First-principles data

When Cr (Im-3m) is measured, the vacancy formation energy is 2 eV (give or take 0.2, from 296 to 2,049 K, by positron annihilation). According to r²SCAN, a neutral lattice vacancy (VCr) in Cr (Im-3m, cubic) (chromium chemical potential at its upper limit) has a formation energy of 2.89 eV. According to r²SCAN, LaBi3S6 (P2_1/m, monoclinic) has a formation energy of -0.96 eV per atom.